Calculated properties

With AM05, we obtain for LiCa2AgBr6 in R3 a cell volume per atom of 28.6 Å³ per atom. As measured, MgTe (P63mc) has a volume of 32.42 Å³/atom (diffraction). Calculations on NiAs-type MgTe in P63/mmc with r²SCAN yield a cell volume per atom of 26.3 Å³ per atom. With GGA-PBEsol, we obtain for PtPd2Au in P4/mmm (+2% biaxial strain in the (001) plane) a cell volume per atom of 15.3 Å³ per atom. Calculations on Ca3Pa2PuP6 in C2/m with r²SCAN yield a cell volume per atom of 24.0 Å³ per atom. Calculations on VFeCoAu in Pmmm with GGA-PBEsol (remark: doubtful) yield a cell volume per atom of 12.5 Å³ per atom. Calculations on GaO in Immm (at 4 GPa) with PET-OMAD-S (machine-learned potential) yield a cell volume per atom of 13.0 Å³ per atom. Calculations on Ca5Au4Mg in P4/mmm with GGA-PBEsol yield a cell volume per atom of 24.2 Å³ per atom. Calculations on W3Zn3O8 in R-3m with GGA-PBEsol yield a cell volume per atom of 10.8 Å³ per atom. With r2SCAN+rVV10, we obtain for SnNb2O7 in Cm a cell volume per atom of 13.9 Å³ per atom. Calculations on KScTe2 in R3m with LDA yield a cell volume per atom of 30.3 Å³ per atom. As measured, Sb2O3 (Fd-3m) has a volume of 17.10 Å³/atom (diffraction). Calculations on Sb2O3 in Pnma with r²SCAN yield a cell volume per atom of 18.5 Å³ per atom. Calculations on NaAl2S3I in Cm (-1.5% biaxial strain in the (001) plane) with r²SCAN yield a cell volume per atom of 26.0 Å³ per atom. With GGA-PBEsol, we obtain for Lu4O in Pm-3m a cell volume per atom of 21.0 Å³ per atom. Calculations on GeC in R3m with PET-MAD-S 1.6 (machine-learned potential) yield a cell volume per atom of 11.9 Å³ per atom. Calculations on LaSmNI2Br in C2/m with r2SCAN+rVV10 yield a cell volume per atom of 30.7 Å³ per atom. Calculations on BaY3F11 in P-1 with r²SCAN yield a cell volume per atom of 13.5 Å³ per atom. Calculations on Ca2ScRuO6 in C2/m with r²SCAN yield a cell volume per atom of 12.0 Å³ per atom. Calculations on Sc3Ni2Ga9 in Immm with r²SCAN yield a cell volume per atom of 16.0 Å³ per atom. With r²SCAN, we obtain for YPd2Ge2 in P4/nmm a cell volume per atom of 18.3 Å³ per atom. With r2SCAN+rVV10, we obtain for InSbS3 in C2/m a cell volume per atom of 24.4 Å³ per atom. Calculations on KGdGe2O6 in C2/c with r²SCAN yield a cell volume per atom of 14.7 Å³ per atom. With r²SCAN, we obtain for BaSn4(PO4)6 in R-3 a cell volume per atom of 13.6 Å³ per atom. With PET-OMat-S (machine-learned potential), we obtain for MgCdZnSeS2 in C2 a cell volume per atom of 24.2 Å³ per atom. With PET-MAD-S 1.6 (machine-learned potential), we obtain for Sc2InN3 in P-3m1 (-2.4% biaxial strain in the (0001) plane) a cell volume per atom of 11.3 Å³ per atom. With PET-OMat-S (machine-learned potential), we obtain for ScFeSi in Pnma a cell volume per atom of 14.7 Å³ per atom. With r2SCAN+rVV10, we obtain for Ba2ZnTe2F2 in P-4m2 a cell volume per atom of 26.3 Å³ per atom. With GAM, we obtain for ordered SnS0.4Se0.4Te0.2 in R3m (+0.8% biaxial strain in the (10-10) plane) a cell volume per atom of 33.4 Å³ per atom. With GGA-PBEsol, we obtain for Pt5Ru in Cmmm a cell volume per atom of 14.7 Å³ per atom. Calculations on Ge3AsTe6 in P21/m with r2SCAN+D4 yield a cell volume per atom of 29.2 Å³ per atom. In the lab, C12H12Br4CuN2 (P-1) at ambient pressure shows a volume of 12.62 Å³/atom (120 K, diffraction). Calculations on C12H12Br4CuN2 in P-1 (at 4 GPa) with rVV10 yield a cell volume per atom of 10.5 Å³ per atom. Calculations on Cu3ZnNi4O12 in Im-3 with r2SCAN+U yield a cell volume per atom of 9.0 Å³ per atom. Calculations on Mn2PdAu3 in Cmmm with r²SCAN yield a cell volume per atom of 16.3 Å³ per atom.